Calculated properties

* Tl<sub>3</sub>TeI (space group C2/m): PBEsol0 calculated energy band gap 1.30 eV
* ZnO (space group I4cm), -3% biaxial strain in the (110) plane: r2SCAN meta-GGA calculated energy band gap 1.42 eV; vs experiment: unstrained ZnO (P63mc): band gap 3.34 eV
* Ba<sub>2</sub>AgAuSb<sub>2</sub> (space group Pc): r2SCAN meta-GGA (remark: doubtful: the gap is so narrow that the bands may be crossed or inverted) calculated energy band gap 0.03 eV
* Mg<sub>3</sub>Zn<sub>2</sub>Se<sub>2</sub>Te<sub>3</sub> (space group R3m), +2% biaxial strain in the (10-10) plane: HSE06 hybrid DFT calculated energy band gap 1.70 eV
* TaW<sub>6</sub>, film with its surfaces parallel to the (10-10) planes, about 10 Å thick ({541} on the underlying cubic axes): HISS calculated energy band gap 0.00 eV
* KCa<sub>8</sub>Cu<sub>7</sub>F<sub>32</sub> (space group Cmmm): r2SCAN+U calculated energy band gap 0.32 eV
* Rb<sub>2</sub>NpF<sub>8</sub> (space group I4/mmm): r2SCAN meta-GGA calculated energy band gap 0.89 eV
* SiP (space group R-3m): rVV10 calculated energy band gap 0.51 eV; vs experiment: SiP (Cmc21): band gap 1.71 eV